| Compound | Space group | System | Theory | Result | measured |
|---|---|---|---|---|---|
| Ru2TaSn | I4/mmm | - | DFT (r2SCAN) | interband ε2 (0.5 eV) 14; interband ε2 (0.75 eV) 15; interband ε2 (1 eV) 12; interband ε2 (1.25 eV) 9.3; interband ε2 (1.5 eV) 6.1; interband ε2 (2 eV) 11 | - |
| TaPd5 | Cmmm | +0.8% biaxial strain in the (010) plane | DFT-PBEsol | lowest optical phonon at the zone centre (negative if imaginary) 104.9 cm⁻¹ | - |
| Ti3MoGa4 | Pmn2_1 | - | DFT (r2SCAN) | electrons per atom (filled shells, Ga 4p) 2.3; band centre from the Fermi level (filled shells, Ga 4p) -3.36 eV | - |
| Hf4CN | I4_1md | (110) surface plane, 8.0 Å film | DFT-PBEsol | density of states within about 0.2 eV of the Fermi level 0.791 states/eV per atom | - |
| LaCu2Al9 | I41/amd | - | DFT (r2SCAN) | resistivity times mean free path along worst axis 20.4 ×10⁻¹⁶ Ω m² | - |
| LiRuF6 | R-3 | - | DFT (r2SCAN) | energy above hull 0.0 meV/atom; cohesive energy 3.98 eV/atom; density 3.74 g/cm³ | - |
| Sb (0001) deposited on Li2O (111) | - | - | r2SCAN+rVV10 | spacing 3.05 Å | - |
| FeIn2S4 | Fd-3m | - | hybrid DFT (HSE06) | calculated band gap 1.6 eV | FeIn2S4 (alloy, Fd-3m): band gap = 1.46 eV (20 K, optical transmission) |
| KH4F5 | I4_1/a | fluorine vacancy (V(F)), site 4b at 0 0.25 0.62 | r2SCAN with HSE06 band edges | transition level above valence band (+1/-1) 6.89 eV; transition level below conduction band (+1/-1) 3.06 eV | - |
| InAl2P2As | Cm | (010) surface plane, 6.0 Å film | DFT (r2SCAN) | calculated smallest direct gap 1.045 eV | - |
| Ca2Y2O5 | Cmce | - | DFT (r2SCAN) | lattice thermal conductivity along a at 300 K by the Boltzmann equation in r2SCAN 3.48 W/(m K); lattice thermal conductivity along b at 300 K by the Boltzmann equation in r2SCAN 2.96 W/(m K); lattice thermal conductivity along c at 300 K by the Boltzmann equation in r2SCAN 3.67 W/(m K); free path beyond which half of the heat is carried at 300 K by the Boltzmann equation in r2SCAN 11.3 nm; mean lattice thermal conductivity with one isotope of each element at 300 K by the Boltzmann equation in r2SCAN 3.37 W/(m K); share of the heat-carrying phonons' scattering that is by four-phonon collisions at 300 K by the Boltzmann equation in r2SCAN 10.4 % | - |
| NaEuIrH6 | F-43m | - | DFT (r2SCAN) | energy above hull 0.0 meV/atom; cohesive energy 3.35 eV/atom; density 6.20 g/cm³; formation energy with spin-orbit coupling -0.636 eV/atom | - |